Y2Pt4Ga5 in Fmmm / r²SCAN / volume 18 Å³/atom
CaFe2Al3 in P4/mmm, tetragonal / LDA (remark: doubtful: it relaxed to a cell whose proportions differ from the given one's by over 8%) / volume 14 Å³/atom
zirconium tungstate in P213, cubic / revPBE / volume 19 Å³/atom [experiment: volume = 17.44 Å³/atom (diffraction)]
Al3MoO6 in R-3, rhombohedral / r2SCAN+U / volume 9 Å³/atom
Pt7Cu in Fm-3m, cubic, at 5 GPa / EAM (force field) / volume 14 Å³/atom [experiment: Pt7Cu (Fm-3m) at ambient pressure: volume = 14.77 Å³/atom (diffraction)]
PmAcS3 in Pnma, orthorhombic / r2SCAN+rVV10 / volume 25 Å³/atom
HfSnO3 in R-3, rhombohedral / r2SCAN+rVV10 / volume 17 Å³/atom
B2 PdAl in Pm-3m, cubic, (001) biaxial strain, ε = +1.6% / HSE (remark: doubtful: the k-mesh, or the interpolation on it, may be too coarse) / volume 14 Å³/atom
Ce2InS5 in Pbam / r²SCAN / volume 22 Å³/atom
CdZnSeTe in I212121, orthorhombic / r²SCAN / volume 29 Å³/atom
V5W2Mo4 in C2/m / r²SCAN / volume 15 Å³/atom
Pb2Sn3HgS6 in Cm, monoclinic / GGA-PBEsol / volume 24 Å³/atom
magnesium indium telluride in Ama2, orthorhombic / MACE-MPA-0 (machine-learned potential) / volume 37 Å³/atom
LaDyNi3P3O in P4/nmm / r²SCAN / volume 15 Å³/atom
InSiPS in P63mc / r2SCAN+rVV10 / volume 23 Å³/atom
HgZn3Se2Te2 in Pm, monoclinic / BEEF-vdW / volume 29 Å³/atom
AlGa3P2Sb2 in C2, -3% biaxial strain in the (100) plane / r²SCAN / volume 23 Å³/atom
WRu3C4 in R3m / HSE / volume 11 Å³/atom
Sc2TiPt2In3 in Amm2, orthorhombic / r²SCAN / volume 19 Å³/atom
In2PAs in P3m1, +1.2% biaxial strain in the (0001) plane / GGA-PBEsol / volume 27 Å³/atom
La3AlC in Pm-3m / HSE / volume 29 Å³/atom
Hf2SnS2Se4 in P3m1, trigonal / rev-vdW-DF2 / volume 24 Å³/atom
Sr2RhCoN in P4/mmm, tetragonal / MS0 (remark: doubtful: the cell isn't fully relaxed) / volume 22 Å³/atom
W5CrIr6 in Immm / r²SCAN / volume 15 Å³/atom
cobalt orthogermanate in I-42d, tetragonal / r²SCAN / volume 12 Å³/atom
MnRu3Sn8 in P422, tetragonal / GGA-PBEsol / volume 19 Å³/atom
K2Ag2MgBr6 in C2/m, monoclinic / r2SCAN+rVV10 / volume 30 Å³/atom
1T-VS2 in P-3m1 / rev-vdW-DF2 / volume 17 Å³/atom
ordered GeTe0.5Se0.5 in R-3m, rhombohedral / r²SCAN / volume 24 Å³/atom
Mn2Pt8P in P4/mmm, tetragonal / r²SCAN / volume 15 Å³/atom
Li2Cu2IrO6 in C2/m, monoclinic / r²SCAN / volume 10 Å³/atom
AlInGa2S4Se2 in P1, triclinic, uniaxial strain ε = +1.6% along [010] / GGA-PBEsol / volume 24 Å³/atom